The electron affinity of yttrium (Y) is 0.31 eV. The measured electron affinity of potassium (K) is 0.50 eV. The element iodine (I) has an electron affinity of 3.06 eV. For molybdenum (Mo), the electron affinity is 0.75 eV.